## Mo6AlSn (Pm-3, no. 200)
r²SCAN results
direction-averaged CLTE at 300 K: 6.097 10⁻⁶/K
Grüneisen coefficient at a temperature of 300 K: 1.764
Cp at 300 K: 187.44 J/(mol K)
entropy (298.15 K): 223.36 J/(mol K)

## Ta2V3Ni (R-3m, no. 166)
r²SCAN results
E_hull: 24 meV atom⁻¹
cohesive energy per atom: 5.92 eV per atom
total DOS at the Fermi energy: 1.05 per eV per atom
bare electronic specific heat coefficient γ: 14.82 mJ/(mol K²)
volumetric mass density: 11.06 g cm⁻³
formation energy with SOC: -0.162 eV per atom

## Ba3CrNb2O9 (P-3m1, no. 164)
r2SCAN+U results
molar heat capacity at constant volume at 50 K: 48 J/(mol K)
molar heat capacity at constant volume at 100 K: 130 J/(mol K)
molar heat capacity at constant volume at 200 K: 249 J/(mol K)
molar heat capacity at constant volume at 298 K: 304 J/(mol K)
molar heat capacity at constant volume at 600 K: 354 J/(mol K)
molar heat capacity at constant volume at 1000 K: 366 J/(mol K)

## MoP4 (C2/c, no. 15)
r²SCAN results
E_hull: 0.0 meV atom⁻¹
cohesive energy per atom: 4.23 eV per atom
total DOS at the Fermi energy: 0.06 per eV per atom
bare electronic specific heat coefficient γ: 0.70 mJ/(mol K²)
volumetric mass density: 4.48 g cm⁻³

## MnNi6As (P4/mmm, no. 123)
r²SCAN results
E_hull: 32 meV atom⁻¹
cohesive energy per atom: 4.42 eV per atom
total DOS at the Fermi energy: 0.55 per eV per atom
bare electronic specific heat coefficient γ: 10.40 mJ/(mol K²)
volumetric mass density: 8.92 g cm⁻³

## amorphous 83.4SnO2·7Ga2O3·9.6ZnO
r2SCAN+rVV10 results
remark: a learned potential made the glass
vibrational entropy at 300 K: 2.37 k_B per atom
zero-point vibrational energy: 68.5 meV atom⁻¹

## Co2Zn2Si (P-3m1, no. 164)
PBEsol+DMFT results
electronic heat capacity coefficient: 6.800 mJ/(mol K²)

## NiPtAu2 (P4mm, no. 99)
r²SCAN results
E_hull: 69 meV atom⁻¹
cohesive energy per atom: 4.29 eV per atom
total DOS at the Fermi energy: 0.70 per eV per atom
bare electronic specific heat coefficient γ: 6.56 mJ/(mol K²)
volumetric mass density: 17.57 g cm⁻³
formation energy with SOC: 0.000 eV per atom

## MgZrN2 (I4_1/amd, no. 141)
r2SCAN, harmonic results
upper-to-lower edge frequency ratio of the lowest phonon band gap (r2SCAN, 1 if no gap): 1
DFT-r2SCAN zero point energy: 68.1 meV atom⁻¹
vibrational entropy S_vib at 298 K (r2SCAN): 68.0 J/(mol K)

## Co3Ni12Pt (P4/mmm, no. 123)
r²SCAN results
E_hull: 22 meV atom⁻¹
cohesive energy per atom: 4.74 eV per atom
total DOS at the Fermi energy: 1.09 per eV per atom
bare electronic specific heat coefficient γ: 41.0 mJ/(mol K²)
volumetric mass density: 10.19 g cm⁻³
formation energy with SOC: -0.010 eV per atom

## ZnAl6 (Cmcm, no. 63)
r²SCAN results
E_hull: 107 meV atom⁻¹
cohesive energy per atom: 3.18 eV per atom
total DOS at the Fermi energy: 0.35 per eV per atom
bare electronic specific heat coefficient γ: 5.74 mJ/(mol K²)
volumetric mass density: 3.28 g cm⁻³

## ZrCoGe (Pnma, no. 62)
r²SCAN results
E_hull: 0.0 meV atom⁻¹
cohesive energy per atom: 5.45 eV per atom
total DOS at the Fermi energy: 0.64 per eV per atom
bare electronic specific heat coefficient γ: 4.50 mJ/(mol K²)
volumetric mass density: 7.90 g cm⁻³

## amorphous Zn50Sn38Ga12 oxide
r2SCAN+rVV10 results
remark: a learned potential made the glass
vibrational entropy at 300 K: 2.56 k_B per atom
zero-point vibrational energy: 64.1 meV atom⁻¹

## Ru3Al2Si (Cmmm), +3% biaxial strain in the (100) plane
PBEsol+DMFT results
electronic heat capacity coefficient: 9.972 mJ/(mol K²)

## amorphous 42.9Al2O3·57.1BaO
r2SCAN+rVV10 results
remark: a learned potential made the glass
vibrational entropy at 300 K: 2.55 k_B per atom
zero-point vibrational energy: 72.9 meV atom⁻¹

## CsCl-type NiHf
PBEsol+DMFT results
electronic heat capacity coefficient: 4.486 mJ/(mol K²)

## V2CAs (P6_3/mmc, no. 194)
r²SCAN results
lattice vibrational entropy at 50 K: 2.4 J/(mol K)
lattice vibrational entropy at 100 K: 15.6 J/(mol K)
lattice vibrational entropy at 200 K: 50.4 J/(mol K)
lattice vibrational entropy at 298 K: 79.6 J/(mol K)
lattice vibrational entropy at 600 K: 141.2 J/(mol K)
lattice vibrational entropy at 1000 K: 190.4 J/(mol K)

## Ni3Te4 (R-3m)
PBEsol+DMFT results
electronic heat capacity coefficient: 15.848 mJ/(mol K²)

## Ca3Ru (Pnma, no. 62)
r²SCAN results
E_hull: 112 meV atom⁻¹
cohesive energy per atom: 3.02 eV per atom
total DOS at the Fermi energy: 0.58 per eV per atom
bare electronic specific heat coefficient γ: 5.48 mJ/(mol K²)
volumetric mass density: 3.20 g cm⁻³

## Cu2MgSn3S8 (R-3m)
r²SCAN results
molar heat capacity at constant volume at 50 K: 78 J/(mol K)
molar heat capacity at constant volume at 100 K: 181 J/(mol K)
molar heat capacity at constant volume at 200 K: 284 J/(mol K)
molar heat capacity at constant volume at 298 K: 316 J/(mol K)
molar heat capacity at constant volume at 600 K: 340 J/(mol K)
molar heat capacity at constant volume at 1000 K: 346 J/(mol K)

## CrPd3Pt4 (I4/mmm)
r²SCAN results
E_hull: 7 meV atom⁻¹
cohesive energy per atom: 4.99 eV per atom
total DOS at the Fermi energy: 1.27 per eV per atom
bare electronic specific heat coefficient γ: 24.00 mJ/(mol K²)
volumetric mass density: 16.05 g cm⁻³
formation energy with SOC: -0.174 eV per atom

## Ba2RuZnO6 (Fm-3m, no. 225)
PBEsol+DMFT results
remark: not the ground state
electronic heat capacity coefficient: 48.29 mJ/(mol K²)

## double perovskite Ba2MnWO6 (Fm-3m, no. 225)
r2SCAN+U results
molar heat capacity at constant volume at 50 K: 49 J/(mol K)
molar heat capacity at constant volume at 100 K: 109 J/(mol K)
molar heat capacity at constant volume at 200 K: 174 J/(mol K)
molar heat capacity at constant volume at 298 K: 205 J/(mol K)
molar heat capacity at constant volume at 600 K: 236 J/(mol K)
molar heat capacity at constant volume at 1000 K: 244 J/(mol K)

## RhPdCu (Pmmn, no. 59)
r²SCAN results
E_hull: 87 meV atom⁻¹
cohesive energy per atom: 4.47 eV per atom
total DOS at the Fermi energy: 0.90 per eV per atom
bare electronic specific heat coefficient γ: 6.39 mJ/(mol K²)
volumetric mass density: 11.21 g cm⁻³

## Mg2TiAu3 (P4/mmm, no. 123), (1 1 0) face, slab thickness = 4.5 Å
PBEsol+DMFT results
electronic heat capacity coefficient: 18.450 mJ/(mol K²)

## Y4Sb3As (Cmmm, no. 65)
r2SCAN+rVV10 results
E_hull: 24 meV atom⁻¹
cohesive energy per atom: 5.09 eV per atom
total DOS at the Fermi energy: 0.11 per eV per atom
bare electronic specific heat coefficient γ: 2.08 mJ/(mol K²)
volumetric mass density: 5.85 g cm⁻³
formation energy with SOC: -1.489 eV per atom

## CeAgSb2 (P4/nmm, no. 129)
r2SCAN+rVV10 results
E_hull: 0.0 meV atom⁻¹
cohesive energy per atom: 4.06 eV per atom
total DOS at the Fermi energy: 0.59 per eV per atom
bare electronic specific heat coefficient γ: 5.56 mJ/(mol K²)
volumetric mass density: 7.98 g cm⁻³
formation energy with SOC: -0.786 eV per atom
measured: Sommerfeld coefficient = 64.8 mJ/(mol K²) (on a single crystal)

## Ni5Cu2Au2 (Immm), +1% biaxial strain in the (001) plane
PBEsol+DMFT results
electronic heat capacity coefficient: 77.067 mJ/(mol K²)

## Hf4AuAl3 (Pmm2, no. 25)
r²SCAN results
E_hull: 45 meV atom⁻¹
cohesive energy per atom: 5.42 eV per atom
total DOS at the Fermi energy: 0.67 per eV per atom
bare electronic specific heat coefficient γ: 12.72 mJ/(mol K²)
volumetric mass density: 10.82 g cm⁻³
formation energy with SOC: -0.476 eV per atom

## CaTi2O4 (Cmcm, no. 63)
r2SCAN+U, quasi-harmonic to first order, at constant pressure, with the electrons' part, if any results
Cp(300 K) from r2SCAN+U: 137.2 J/(mol K)

## Ba2CuSi3 (Fddd)
r²SCAN results
E_hull: 0.0 meV atom⁻¹
cohesive energy per atom: 4.16 eV per atom
total DOS at the Fermi energy: 0.14 per eV per atom
bare electronic specific heat coefficient γ: 1.98 mJ/(mol K²)
volumetric mass density: 4.63 g cm⁻³

## CaMgPt2Ga2 (P-3m1)
r²SCAN results
E_hull: 0.0 meV atom⁻¹
cohesive energy per atom: 4.36 eV per atom
total DOS at the Fermi energy: 0.41 per eV per atom
bare electronic specific heat coefficient γ: 5.88 mJ/(mol K²)
volumetric mass density: 8.71 g cm⁻³
formation energy with SOC: -0.863 eV per atom